Calculated properties

Compound & Space group & Case & Functional & Remark & Result & experiment \\
\hline
trirutile-type Bi2MgO6 & - & - & r2SCAN & - & Bi 6s electron count per atom (filled states) 1.0; occupied Bi 6s band centre relative to the VBM -8.94 eV; Bi 6p electron count per atom (filled states) 1.1; occupied Bi 6p band centre relative to the VBM -4.09 eV; O 2p electron count per atom (filled states) 5.0; occupied O 2p band centre relative to the VBM -2.18 eV & - \\
Cu(111) grown on cubic C(111) & - & - & r2SCAN+rVV10 & - & minimum atom–atom distance between film and substrate 2.03 Å & - \\
CaY2Pt3 & P4/mmm & - & r2SCAN & - & bandgap calculated with spin–orbit coupling (SOC) 0.00 eV & - \\
C14H10Br2HgN4S2 & C2/c & - & r2SCAN+rVV10 & - & Br NQCC (absolute value) 303 MHz; position of the highest-frequency peak in the bromine NQR spectrum 152 MHz & - \\
MoRuB8 & Pmma & - & r2SCAN & - & net magnetization 0.0 μB per atom & - \\
D03 FeCo3 & - & isolated Mo solute atom & r2SCAN & it replaces Fe; with a chemical potential of -0.44 eV for the replaced atom & enthalpy of dissolution of the solute from its elemental form 1.04 eV & - \\
Ba2AuAs & Cmcm & - & Boltzmann equation in r2SCAN+rVV10 & without scattering by electrons; metallic, and in good metals electrons carry most of the heat; the lattice part leaves out scattering by electrons, so may be too high & κph anisotropy ratio (max/min, 300 K, r2SCAN-BTE) 3.87; lowest principal lattice thermal conductivity at 300 K from the phonon Boltzmann equation with r2SCAN force constants 0.54 W/mK; direction-averaged lattice thermal conductivity κL at 300 K from dispersion-corrected r2SCAN 1.51 W/mK & - \\
CaGa4O7(111) surface & C2/c & top layer Ca, then Ga & r2SCAN & - & Δz of surface Ca (positive away from the slab center) -0.01 Å & - \\
Nb2WReS8 & Pmm2 & - & r2SCAN+rVV10 & - & electronic DOS in a window of about ±0.4 eV centered on the Fermi energy 0.449 states/eV per atom; arithmetic mean of the Voigt and Reuss shear moduli 35.56 GPa; VRH Young's modulus 88.27 GPa; isotropic Poisson ratio (VRH) 0.241 & - \\
InGaSb2(001) [zincblende (100)] grown on CdSnAs2(100), coincidence cell 3 & - & - & r2SCAN+rVV10 with HSE06 band edges & not checked against measurements & valence band offset of InGaSb2 with respect to CdSnAs2 0.51 eV; conduction band offset of InGaSb2 with respect to CdSnAs2 0.43 eV & - \\
CaFeAgP & P4/nmm & - & r2SCAN & - & electronic DOS at the Fermi energy 0.41 per eV per atom & - \\
NaGeNbO5 & P2_1/c & - & r2SCAN & - & sodium phonon band centre 165 cm-1; germanium phonon band centre 300 cm-1; niobium phonon band centre 256 cm-1; oxygen phonon band centre 454 cm-1 & - \\
W4B3 & C2/m & - & r2SCAN & - & average QTAIM atomic volume of W 13.8 Å3; average QTAIM atomic volume of B 8.4 Å3 & - \\
Ba4Ca8H21F3(11-20) surface & P-62m & - & r2SCAN & - & surface energy γ 0.5 J/m² & - \\
Li3MgGe & R3m & - & r2SCAN+rVV10 & - & elastic shear modulus 28 GPa; modulus of elasticity in tension 66 GPa & - \\
W2C & Pnnm & - & r2SCAN & - & average QTAIM atomic volume of W 14.1 Å3; average QTAIM atomic volume of C 9.2 Å3 & - \\
Ag2FeSn3Se8 & R-3m & - & r2SCAN & - & ratio of bulk modulus to shear modulus 2.97; longitudinal sound velocity 3.80 km s⁻¹; S-wave velocity VS 1.83 km s⁻¹; average acoustic velocity 2.06 km s⁻¹; ΘD 209 K; lower limit of lattice thermal conductivity 0.48 W/mK & - \\
Ti4GaAs & P4/mcc & - & r2SCAN & - & As 4s electron count per atom (filled states) 1.5; occupied As 4s band center relative to the Fermi level -12.30 eV; As 4p electron count per atom (filled states) 3.7; occupied As 4p band center relative to the Fermi level -4.60 eV & - \\
AgZnGaSe3 & Cm & - & r2SCAN+rVV10 & - & E_above_hull 21 meV/atom; cohesive energy (E_coh) 3.26 eV per atom; D_calc 5.58 g/cc & - \\
Ba8ZrTi7O24 & I4mm & (100) surface, ending in ZrTi7O16 over Ba8O8, from the bulk band edges & r2SCAN & - & surface EA 4.3 eV & - \\
chalcopyrite AgAlS2 & - & - & B3LYP & - & enthalpy of formation -1.0 eV per atom & - \\
CoPt2In3 & P-3m1 & - & PBEsol & without LO-TO splitting & ω_max(Γ) 168 cm-1 & - \\
Sc5RuAu4 & P4/mmm & - & r2SCAN & - & elastic constant C11 178 GPa; elastic constant C12 90.7 GPa; elastic constant C13 102 GPa; elastic constant C33 159 GPa; elastic constant C44 49.6 GPa; elastic constant C66 47.3 GPa & - \\
YMg2Ag2 & P-3m1 & - & r2SCAN & - & enthalpy of formation -0.2 eV per atom & - \\
SnSe2 & Pca2_1 & - & HSE06 & - & calculated energy gap 2.0 eV & SnSe2 (1T layered hexagonal (trigonal), P-3m1): band gap 1.0 eV (optical absorption) \\
Y2Sc2Si2O & I4/mmm & - & r2SCAN & - & average interband contribution to Im(ε) in the 800–2500 nm range 19 & - \\
Ir3Sn7(110) surface & Im-3m & top layer Sn, then Ir and, on the other side, top layer Sn, then IrSn2 & r2SCAN & - & mean surface energy γ 0.92 J/m²; average isotropic surface stress (positive = tensile) 1.1 N/m & - \\
HgAl2S4 & Pc & - & HSE06 & - & calculated energy gap 3.3 eV & - \\
BaPtBi3 & Pmn2_1 & - & r2SCAN+rVV10 & - & average QTAIM atomic volume of Ba 27.7 Å3; average QTAIM atomic volume of Pt 26.9 Å3; average QTAIM atomic volume of Bi 33.1 Å3 & - \\
Ge3As2P & C2/m & - & r2SCAN and r2SCAN+rVV10 & - & highest infrared-active longitudinal optical mode frequency 374 cm-1 & - \\
Sn(100)/AlF3(01−12) & - & - & r2SCAN+rVV10 & - & separation between the metal and substrate slabs 2.83 Å & - \\
Rb3ReO5 & P2_1 & - & r2SCAN0 & - & enthalpy of formation -1.8 eV per atom & - \\